With DFT-r2SCAN, we obtain for BaBe2Si2O7 (Pnma, No. 62) an average volume per atom of 11.2 Å³/atom. As measured, it has a volume of 11.20 Å³/atom (diffraction).
With DFT-PBEsol, we obtain for the (0 1 0) face of zirconium germanide ZrGe2 (Cmcm, No. 63) a work function Φ of 4.26 eV.
With DFT-r2SCAN, we obtain for intermetallic NiCu5Au6 (Immm, No. 71) a Fermi-level density of states g(E_F) in the presence of SOC of 0.35 per eV per atom.
With optB88-vdW, we obtain for intermetallic NbMo5Pt2 (P-4m2, No. 115) an electronic DOS in a window of about ±0.2 eV centered on the Fermi energy of 1.133 states/eV per atom.
Calculations on Ba2InPO6 (Fm-3m) (+0.75% biaxial strain in the (001) plane) with DFT-HSE06 yield a lowest zone-center optical phonon frequency (negative if imaginary) of 139.2 1/cm.
Calculations on ordered BaSe0.75Te0.25 (I4/mmm, No. 139) (under uniaxial strain of +0.5% in the [110] direction) with DFT-r2SCAN yield a lowest zone-center optical phonon frequency (negative if imaginary) of 48.93 1/cm, a mean electronic dielectric constant ε_∞ of 4.903 and a long-wavelength index of refraction (isotropic average) of 2.214.
With DFT-r2SCAN, we obtain for Ca2CuAlO5 (Ima2) a plasma energy ħω_p of 0.49 eV, a Fermi velocity v_F (rms) of 1.88 ×10⁵ m/s, a product of electrical resistivity ρ and carrier mean free path λ of 455 ×10⁻¹⁶ Ω m², a ħω_p,min of 0.25 eV, a maximum Drude plasma frequency of 0.65 eV and an electrical resistivity times electron mean free path (ρ·λ) for transport along the best axis of 318 ×10⁻¹⁶ Ω m².
Calculations on intermetallic Sc4Ru2In5 (P2/m, No. 10) with DFT-r2SCAN yield a 3d-projected local density of states at the Fermi level per eV per scandium atom of 0.67, a 4d-projected local density of states at the Fermi level per eV per ruthenium atom of 0.52, a 5s-projected local density of states at the Fermi level per eV per indium atom of 0.048 and a 5p-projected local density of states at the Fermi level per eV per indium atom of 0.43.
With DFT-r2SCAN, we obtain for YAg2Al2 (I4/mmm) an yttrium 4d occupation number per atom of 2.0, an occupied Y 4d band centre relative to E_F of -1.96 eV, a silver 4d occupation number per atom of 9.7, an occupied Ag 4d band centre relative to E_F of -5.70 eV, an aluminum 3p occupation number per atom of 2.5 and an occupied Al 3p band centre relative to E_F of -3.09 eV.
Calculations on Ti2PdPtGa2 (P-6m2) with DFT-r2SCAN yield a modulus of rigidity (G) of 61.0 GPa, a Young modulus of 162 GPa, a Poisson's ratio of 0.33, a crystal density of 9.74 g cm⁻³, a bulk modulus of 154 GPa and an A^U of 0.63.
Calculations on intermetallic PdAu3Sn6 (P3m1, No. 156) with DFT-r2SCAN (remark: doubtful: the average over energy may be far from the value at the Fermi level itself, and can even change the other way) yield an electronic DOS in a window of about ±0.2 eV centered on the Fermi energy of 0.391 states/eV per atom.
Calculations on LaYCo2Ru2 (Imm2) with DFT-PBEsol yield a largest atom-resolved magnetic moment of 0.83 Bohr magnetons, a spontaneous magnetization of 0.00 T, a magnitude of the spin polarization at the Fermi level of 0.00 % and an energy by which FM order is favored over the best competing order of -16 meV per magnetic atom.